DFT results

self-consistent phonons (a learned potential corrected by r2SCAN, on DFT's structure as the potential relaxed it when warm) run on Na3Li5Si2O8 (I41), temperature: 300 finished: vibrational free energy at 300 K from SCPH with an r2SCAN-corrected potential = 56.1 meV atom⁻¹, SCPH phonon entropy Sph(300 K) from an ML potential with an r²SCAN correction = 295 J/(mol K), anharmonicity measure σ^A at 300 K without zero-point motion (SCPH, r2SCAN-corrected potential) = 0.21
r2SCAN, harmonic run on TaPdAu (Pnma), element: Au finished: upper edge divided by lower edge of the lowest-frequency gap in the r2SCAN phonon spectrum (set to 1 without a gap) = 1, E_ZPE (r2SCAN) = 23.9 meV atom⁻¹, S_vib(298 K, r2SCAN) = 115.5 J/(mol K), mean vibration frequency of gold atoms with the r²SCAN meta-GGA = 116 cm-1, r²SCAN average force constant of gold = 171 N/m, one-dimensional root-mean-square displacement of gold at 0 K from r2SCAN = 0.0288 angstrom
r2SCAN, harmonic, at constant volume run on trigonal Ag₃KS₂ (P3̄m1), element: K finished: r²SCAN-calculated harmonic lattice heat capacity Cv at 298 K = 141.6 J/(mol K)
PET-MAD corrected by r2SCAN, by thermodynamic integration run on tetragonal Nb₂Zr₃Si₄ (P4₁2₁2) finished: Tm = 2433 K, ΔH_fus (DFT-corrected potential) = 435.6 kJ/mol, volume change on melting (DFT-corrected potential) = 7.6 %
DFT (PBEsol) run on delafossite LaCuO2 (R-3m) finished: frequency of the lowest Γ-point optical mode (negative values denote imaginary frequencies) = 112.8 cm-1, αV/3 (300 K) = 2.566 10⁻⁶/K, Grüneisen parameter at 300 K = 0.426, heat capacity Cp at 300 K = 84.08 J/(mol K), third-law entropy at 298.15 K = 110.40 J/(mol K)
DFT (LDA) run on zinc-blende indium phosphide (InP) (F4̄3m) finished: αV/3 (300 K) = 4.089 10⁻⁶/K, Grüneisen parameter at 300 K = 0.578, heat capacity Cp at 300 K = 45.12 J/(mol K), third-law entropy at 298.15 K = 63.72 J/(mol K); vs experiment: linear thermal expansion coefficient = 4.75 10⁻⁶/K (cubic, single crystal, 300 K), Grüneisen parameter = 0.6 (high-temperature value, thermal expansion), heat capacity = 45.2 J/(mol K) (zincblende, 300 K, labelled c_v), standard entropy = 59.8 J/(mol K) (298.15 K, evaluated compilation)
DFT (PBEsol) run on θ-CuAl₂ (I4/mcm), under 6 GPa pressure finished: frequency of the lowest Γ-point optical mode (negative values denote imaginary frequencies) = 154.0 cm-1, αV/3 (300 K) = 11.69 10⁻⁶/K, α⊥c(300 K) = 9.438 10⁻⁶/K, linear expansion coefficient α∥c at 300 K = 16.19 10⁻⁶/K, Grüneisen parameter at 300 K = 1.726, heat capacity Cp at 300 K = 69.27 J/(mol K); vs experiment: CuAl2 (I4/mcm) at ambient pressure: linear thermal expansion coefficient = 16.1 10⁻⁶/K, heat capacity = 73.56 J/(mol K) (290 to 373 K, mean over 17-100 C)
PET-OMAD-S (machine-learned potential) run on tetragonal RuNi (P4/mmm) finished: frequency of the lowest Γ-point optical mode (negative values denote imaginary frequencies) = 196.6 cm-1, αV/3 (300 K) = 9.004 10⁻⁶/K, Grüneisen parameter at 300 K = 2.272, heat capacity Cp at 300 K = 47.32 J/(mol K), third-law entropy at 298.15 K = 58.12 J/(mol K)
DFT (PBEsol) run on zinc-blende ZnS (F4̄3m) finished: αV/3 (300 K) = 6.723 10⁻⁶/K, Grüneisen parameter at 300 K = 0.826, heat capacity Cp at 300 K = 45.18 J/(mol K), third-law entropy at 298.15 K = 58.56 J/(mol K); vs experiment: linear thermal expansion coefficient = 6.6 10⁻⁶/K (zinc blende, 298 K), Grüneisen parameter = -0.14 (zincblende, low-temperature limit, from thermal expansion), heat capacity = 11 cal/(mol K) (sphalerite, 298 K), standard entropy = 57.7 J/(mol K) (sphalerite, 298.15 K)
DFT (PBEsol) run on tetra-auricupride (CuAu) finished: frequency of the lowest Γ-point optical mode (negative values denote imaginary frequencies) = 158.6 cm-1, αV/3 (300 K) = 14.14 10⁻⁶/K, Grüneisen parameter at 300 K = 2.599, heat capacity Cp at 300 K = 50.14 J/(mol K), third-law entropy at 298.15 K = 80.02 J/(mol K); vs experiment: CuAu (phase not stated): heat capacity = 11.9 cal/(mol K) (298.15 K), standard entropy = 19.1 cal/(mol K) (298.15 K); CuAu (ordered, face-centred tetragonal, P4/mmm): linear thermal expansion coefficient = 13.3 10⁻⁶/K (293 K)
DFT (PBEsol) run on InAlN2 (R-3m) finished: frequency of the lowest Γ-point optical mode (negative values denote imaginary frequencies) = 184.9 cm-1, αV/3 (300 K) = 9.311 10⁻⁶/K, α⊥c(300 K) = 9.629 10⁻⁶/K, linear expansion coefficient α∥c at 300 K = 8.677 10⁻⁶/K, Grüneisen parameter at 300 K = 1.953, heat capacity Cp at 300 K = 78.36 J/(mol K)
PBEsol, harmonic, at constant volume run on cubic PtMgLiSi (F4̄3m), element: Pt finished: harmonic Cv(298 K) from PBEsol = 87.2 J/(mol K)
PBEsol, harmonic run on TlScAlF7 (Pm), element: Tl finished: top-to-bottom frequency ratio of the lowest-lying gap in the PBEsol phonon spectrum (1 when there is no gap) = 1.04, harmonic ZPVE at the GGA-PBEsol level = 52.0 meV atom⁻¹, PBEsol vibrational entropy S_vib at 298 K = 270 J/(mol K), average Tl vibrational frequency (PBEsol) = 44 cm-1, mean force constant of Tl (PBEsol) = 32 N/m
DFT (PBEsol) run on D022 titanium trialuminide (TiAl3) (I4/mmm), under 6 GPa pressure finished: frequency of the lowest Γ-point optical mode (negative values denote imaginary frequencies) = 218.9 cm-1, αV/3 (300 K) = 8.559 10⁻⁶/K, α⊥c(300 K) = 8.604 10⁻⁶/K, linear expansion coefficient α∥c at 300 K = 8.467 10⁻⁶/K, Grüneisen parameter at 300 K = 1.426, heat capacity Cp at 300 K = 87.80 J/(mol K); vs experiment: TiAl3 (I4/mmm) at ambient pressure: linear thermal expansion coefficient = 14 10⁻⁶/K, linear thermal expansion coefficient = 13.5 10⁻⁶/K; TiAl3 (I4/mmm) at ambient pressure: heat capacity = 98.38 J/(mol K) (298 K)
r2SCAN, harmonic, at constant volume run on tetragonal Cu₂SrGeS₄ (I4̄2m), element: Cu finished: r²SCAN-calculated harmonic lattice heat capacity Cv at 298 K = 183.2 J/(mol K)
DFT (PBE) run on rock-salt PbSe (Fm-3m) finished: αV/3 (300 K) = 26.16 10⁻⁶/K, Grüneisen parameter at 300 K = 2.752, heat capacity Cp at 300 K = 52.42 J/(mol K), third-law entropy at 298.15 K = 104.82 J/(mol K); vs experiment: linear thermal expansion coefficient = 19.4 10⁻⁶/K (295 K), Grüneisen parameter = 1.65 (NaCl type), heat capacity = 50.3 J/(mol K) (NaCl type, 300 K), standard entropy = 24.5 cal/(mol K) (NaCl type, 298 K)
a learned potential, harmonic, on a structure that the potential relaxed and DFT didn't run on orthorhombic Cs₂B₄O₇ (Fdd2) finished: MLIP ratio of the top to the bottom of the first phonon gap (1 if gapless) = 1.07, MLIP zero-point energy E_ZPE = 110.7 meV atom⁻¹, vibrational contribution to the entropy at T = 298 K (ML potential) = 233 J/(mol K)
PET-OMAD-S (machine-learned potential) run on rutile-type iridium oxide (IrO2) finished: frequency of the lowest Γ-point optical mode (negative values denote imaginary frequencies) = 170.1 cm-1, αV/3 (300 K) = 2.450 10⁻⁶/K, Grüneisen parameter at 300 K = 0.758, heat capacity Cp at 300 K = 51.90 J/(mol K), third-law entropy at 298.15 K = 49.50 J/(mol K); vs experiment: linear thermal expansion coefficient = 3.8 10⁻⁶/K (in the basal plane, 300 K), heat capacity = 57.37 J/(mol K) (298 K), standard entropy = 51 J/(mol K) (tetragonal, 298 K)
PET-OMAD-S (machine-learned potential) run on marcasite-type OsAs₂ finished: frequency of the lowest Γ-point optical mode (negative values denote imaginary frequencies) = 115.9 cm-1, αV/3 (300 K) = 7.565 10⁻⁶/K, Grüneisen parameter at 300 K = 1.554, heat capacity Cp at 300 K = 70.08 J/(mol K), third-law entropy at 298.15 K = 88.65 J/(mol K)
DFT (PBEsol) run on cubic perovskite CsCdF3 (Pm-3m) finished: frequency of the lowest Γ-point optical mode (negative values denote imaginary frequencies) = 76.02 cm-1, αV/3 (300 K) = 13.81 10⁻⁶/K, Grüneisen parameter at 300 K = 1.196, heat capacity Cp at 300 K = 117.95 J/(mol K), third-law entropy at 298.15 K = 184.55 J/(mol K)
PBEsol, quasi-harmonic to first order, at constant pressure, with the electrons' part, if any run on cubic Ga₁₂PdY₄ (Im3̄m) finished: Cp at 300 K (PBEsol) = 420 J/(mol K)
a learned potential, quasi-harmonic to first order, at constant pressure, on a structure that the potential relaxed and DFT didn't run on orthorhombic Sn₂Hg₃Dy₃ (Cmcm) finished: MLIP-predicted specific heat at constant pressure at 300 K = 201.6 J/(mol K)
PET-OMAD-S (machine-learned potential) run on MoP (P-6m2), at 6 GPa finished: third-law entropy at 298.15 K = 40.16 J/(mol K)
PET-OMAD-S (machine-learned potential) run on Heusler AlCu₂Ti, under 8 GPa pressure finished: frequency of the lowest Γ-point optical mode (negative values denote imaginary frequencies) = 151.3 cm-1, αV/3 (300 K) = 11.15 10⁻⁶/K, Grüneisen parameter at 300 K = 1.867, heat capacity Cp at 300 K = 92.40 J/(mol K), third-law entropy at 298.15 K = 115.04 J/(mol K)